Calculated properties

Compound & Symmetry & Functional & Volume V after geometry optimisation with a machine-learned force field [Å3/atom] & ML-potential energy of formation for structures optimised with the same potential [eV atom⁻¹] & Machine-learned force field energy above the hull of competing phases at MLFF-optimised geometries [meV/atom] & experiment \\
\hline
Mg$_2$Si & #189 & the learned potential PET-MAD, at its own relaxed structure and not DFT's & 19.38 & -0.117 & 91 & Mg2Si (Fm-3m): volume 21.22 Å³/atom (diffraction); Mg2Si (cubic, Fm-3m): formation enthalpy -63.59 kJ/mol \\
SrV$_4$O$_8$ & #2 & the learned potential PET-OMATPES, at its own relaxed structure and not DFT's & 12.44 & -2.711 & 65 & - \\